With HSE, we obtain for TiNbCu4 (Immm) a density of states within about 0.4 eV of the Fermi level of 0.350 states/eV per atom. With GGA-PBEsol, we obtain for Pd20Te7 (R-3) a plasma energy of 2.4 eV, a root mean square Fermi speed of 0.28 ×10⁶ m/s, a states of both spins at Fermi level of 0.48 per eV per atom, an electron phonon coupling lambda of 0.52, a transport electron phonon coupling of 0.51 and a phonon energy below which half of the transport coupling lies of 7.9 meV. With r2SCAN+rVV10, we obtain for C2 Cs1 I3 N2 (Pmmn, no. 59) an energy above hull of 457 meV/atom, a cohesive energy of 3.80 eV/atom, a density of 3.87 g/cm³ and a formation energy with spin-orbit coupling of -0.025 eV/atom. Calculations on Au4 Bi3 In2 (C2/m, no. 12) with r2SCAN+rVV10 yield a reflectance (450 nm) of 69 %, a reflectance (550 nm) of 71 %, a reflectance (633 nm) of 71 % and a reflectance (650 nm) of 72 %. With AM05, we obtain for hexagonal MgB$_{2}$ a volume of 9.5 Å³/atom. Measurements on it find a volume of 9.68 Å³/atom (diffraction). With HSE, we obtain for diffusion of interstitial Mg in zinc-blende CdTe (q = +2) (remark: this method missed its lab check) a migration barrier (in all three dimensions) of 0.62 eV. With WC, we obtain for Ca2 N2 Sr1 (P-3m1, no. 164) a mean electron effective mass of 0.26 m_e. With r²SCAN, we obtain for an Al1 Nb6 Sb1(211) slab (Pm-3, no. 200) a surface energy of 2.01 J/m2. With PET-OMAD-S (machine-learned potential), we obtain for In3Y4BN8 (P3m1) (remark: without LO-TO splitting) a highest zone-center phonon frequency of 1177 cm-1. With r²SCAN, we obtain for Sr4Ru3O10 (Cmce) a shear modulus of 67 GPa. Calculations on Mg1 O8 Ti4 (P1, no. 1) with r2SCAN+U yield an electrons per atom (filled shells, Ti 3d) of 2.0, a band centre from the valence band top (filled shells, Ti 3d) of -4.81 eV, an electrons per atom (filled shells, O 2p) of 5.0 and a band centre from the valence band top (filled shells, O 2p) of -5.14 eV. With PET-OMAD-S (machine-learned potential), we obtain for C1 Ti1 V1 (Pmn2$_{1}$, no. 31) a lowest optical phonon at the zone centre (negative if imaginary) of 130.3 cm⁻¹. Calculations on Ag5 Au2 Zn1 (Pbam, no. 55) with r²SCAN yield a states at Fermi level with spin-orbit coupling of 0.28 per eV per atom. Calculations on Al5 C9 Zr6 (P6$_{3}$/mmc, no. 194) with r2SCAN+rVV10 yield a least plasma energy over polarisations of 0.35 eV, a ratio of the second-greatest to the greatest of the three principal plasma energies of 1, a share of sunlight that a flat surface absorbs of 57 %, a transmittance of daylight through a film 10 nm thick of 54 %, a plasmonic quality −ε1/ε2 at 633 nm of 0.15 and a reflectance at 633 nm of 44 %. With r²SCAN, we obtain for MnFePd3 (C2/m) a mean Bader charge (Mn) of 0.84 e, a mean Bader charge (Fe) of 0.64 e and a mean Bader charge (Pd) of -0.49 e. Calculations on an O vacancy (VO) in Bi3 Ga5 O12 (Ia-3d, no. 230) with r2SCAN with HSE06 band edges (remark: further charges may be stable) yield an emission width at 300 K (hole capture at charge +1) of 0.69 eV. With r²SCAN, we obtain for Ag3 S8 Te1 Y3 (R-3m, no. 166) a rms displacement along one axis at 0 K (Ag) of 0.066 Å, a rms displacement along one axis at 0 K (Y) of 0.045 Å, a rms displacement along one axis at 0 K (Te) of 0.039 Å and a rms displacement along one axis at 0 K (S) of 0.056 Å. Calculations on Ca2LaTaO6 (Pc) with r²SCAN yield a mean on site force constant (Ca) of 140 N/m, a mean on site force constant (La) of 193 N/m, a mean on site force constant (Ta) of 478 N/m and a mean on site force constant (O) of 177 N/m. Calculations on a Ga1 Li1 O4 Si1(211) slab (Imma, no. 74) with r²SCAN yield a surface energy of 1.29 J/m2. Calculations on Br on Se's site in beta-GeSe2 (P21/c) (site 4e at 0.23 0.12 0.9) with r2SCAN+rVV10 with HSE06 band edges yield a zero phonon line (hole capture at charge 0) of 1.29 eV, a relaxation energy (hole capture at charge 0) of 0.80 eV, a mean phonon energy (hole capture at charge 0) of 12 meV, a lower bound on the Huang Rhys factor (hole capture at charge 0) of 65.5, a classical barrier to nonradiative capture (hole capture at charge 0) of 0.07 eV and an emission peak if radiative (hole capture at charge 0) of 0.49 eV. Calculations on C on Al's site next to Zn on Al's site in α-Al2O3 (R-3c) with HSE (remark: C_Al–Zn_Al(-3) has rearranged away from the named sites; the host may rearrange around C_Al–Zn_Al(-3)) yield a metastable transition level above valence band (-3/-4) of 6.70 eV and a metastable transition level below conduction band (-3/-4) of 1.40 eV. Calculations on C2 Ti1 V2 Zn1 (P6$_{3}$/mmc, no. 194) (compare: mixture) with RPBE against the same mixture relaxed again yield an energy in RPBE above the mixture of its competing phases of -3 meV per atom. With r²SCAN, we obtain for BaSc2O4 (C2/c) an energy above hull of 0.0 meV/atom, a cohesive energy of 6.67 eV/atom and a density of 4.94 g/cm³. Calculations on a-B$_{0.554}$N$_{0.446}$:H (8 at.% H, ρ = 2.849 g/cm³) with r2SCAN+rVV10 (remark: a learned potential made the glass) yield a Cahill-Pohl minimum thermal conductivity at 300 K of 1.9 W/(m K), a Cahill-Pohl minimum thermal conductivity at high temperature of 4.7 W/(m K), a longitudinal speed of sound of 13.5 km/s and a transverse speed of sound of 8.19 km/s. With DFT-LDA, we obtain for Cu5 Hg1 (P4/mmm, no. 123) a density of states within about 0.2 eV of the Fermi level of 0.278 states/eV per atom and an energy relative to the P-62m structure of -1.94 meV/atom. Calculations on La1 Ni2 Zr1 (P4/mmm, no. 123) with r²SCAN yield a volume of 19.0 Å³/atom. With HSE, we obtain for Rb3 Se8 Ti1 Y3 (R-3m, no. 166) a calculated band gap of 1.77 eV. Calculations on a Be-for-Si substitution (BeSi) in a-SiO (atomic ratio Si:O = 33.3:66.7) (site-averaged) with r²SCAN (remark: the same calculation in HSE06 failed its lab check; a learned potential made the glass) yield a transition level above valence band (0/-1) of 1.73 eV and a transition level above valence band (-1/-2) of 3.16 eV. Calculations on C2 Cs2 Mg1 O6 (R-3m, no. 166) with GGA-PBEsol (remark: doubtful: it relaxed to a cell whose proportions differ from the given one's by over 8%) yield a lowest optical phonon at the zone centre (negative if imaginary) of 52.08 cm⁻¹. Calculations on Po1 Ra2 Se2 (I4/mmm, no. 139) with r2SCAN+rVV10 yield a formation energy of -1.77 eV/atom. Calculations on Cu1 Ga1 Sr1 Zn2 (Imm2, no. 44) with r²SCAN yield a field gradient Vzz (Sr) of 1.98 ×10²¹ V/m², a field gradient's asymmetry (Sr) of 0.28, a quadrupole coupling size (Sr) of 14.6 MHz, a highest NQR line (Sr) of 2.42 MHz, a field gradient Vzz (Cu) of 1.56 ×10²¹ V/m² and a field gradient's asymmetry (Cu) of 0.01. Calculations on La1 Mg3 Pt2 (Immm, no. 71) with r²SCAN yield a field gradient Vzz (La) of 9.20 ×10²¹ V/m², a field gradient's asymmetry (La) of 0.23, a quadrupole coupling size (La) of 45.8 MHz and a highest NQR line (La) of 9.76 MHz.